Q: What does AMSET without the carriers' screening of phonons (r2SCAN's bands fitted to HSE06's, with spin-orbit coupling) give for BaLaThCuAu₂Bi₄ (Cc, #9) (temperature: 300, bands: hse06, carriers: holes, doping: 19)?
A: The mobility of holes at 300 K by AMSET is 281 cm²/(V s), the mobility of holes at 300 K by AMSET along the second-best axis is 210 cm²/(V s), the share of polar phonons in the pure crystal's scattering of holes at 300 K is 97 %, the rate at which polar phonons scatter holes in the pure crystal at 300 K is 12.2 per ps, the mobility with 10¹⁹ holes per cm³ at 300 K by AMSET is 184 cm²/(V s) and the conductivity with 10¹⁹ holes per cm³ at 300 K by AMSET is 294 S/cm.

Task: estimate the AMSET without the carriers' screening of phonons (r2SCAN's bands fitted to HSE06's, with spin-orbit coupling) result for chalcopyrite silver gallium telluride.
Answer: mobility of holes at 300 K by AMSET 201 cm²/(V s), peak power factor with holes at 300 K by AMSET 10.3 μW/(cm K²), Seebeck coefficient with 10¹⁹ holes per cm³ at 300 K by AMSET 204 μV/K, peak figure of merit with holes at 300 K for an assumed lattice 0.19, mobility of holes at 300 K by AMSET along the second-best axis 149 cm²/(V s) and rate at which polar phonons scatter holes in the pure crystal at 300 K 22.4 per ps
Experiment gives it a hole mobility of 87 cm²/(V s) (1.1e+16 carriers per cm³, 295 K, Hall mobility).